Computed values

Formula  Symmetry  System  Method  Result  experimental value
Cu2InGaTe4  I-4  +0.75% equibiaxial strain in (110)  r2SCAN  length of lattice vector c 12.36 angstrom; crystal density 5.864 g/cm3; average nearest-neighbour interatomic distance 2.623 angstrom; shortest center-to-vertex distance in the Cu coordination polyhedron 2.580 angstrom; distance from Cu to its farthest first-shell neighbor 2.603 angstrom; (110) out-of-plane strain -0.518 %  -
Mg2Cd3Te5  R3m  -2% equibiaxial strain in (10-10)  HSE06  length of lattice vector c 55.27 angstrom; crystal density 5.004 g/cm3; average nearest-neighbour interatomic distance 2.792 angstrom; shortest center-to-vertex distance in the Te coordination polyhedron 2.770 angstrom; distance from Te to its farthest first-shell neighbor 2.830 angstrom; (10-10) out-of-plane strain 1.952 %  -
stannite Cu2HgGeS4  I-42m  B substituting for Cu, 1 in 8  r2SCAN  length of lattice vector c 10.54 angstrom; average nearest-neighbor distance at the 4-coordinate dopant site 1.951 angstrom; relative change in volume per atom 0.050 %  -
chalcopyrite CuBS2  -  +2.25% equibiaxial strain in (100)  r2SCAN  length of lattice vector c 9.246 angstrom; crystal density 3.996 g/cm3; average nearest-neighbour interatomic distance 2.040 angstrom; shortest center-to-vertex distance in the Cu coordination polyhedron 2.274 angstrom; distance from Cu to its farthest first-shell neighbor 2.278 angstrom; (100) out-of-plane strain -2.133 %  unstrained CuBS2 (I-42d): a = 5.044, c = 8.947 Å (powder X-ray diffraction)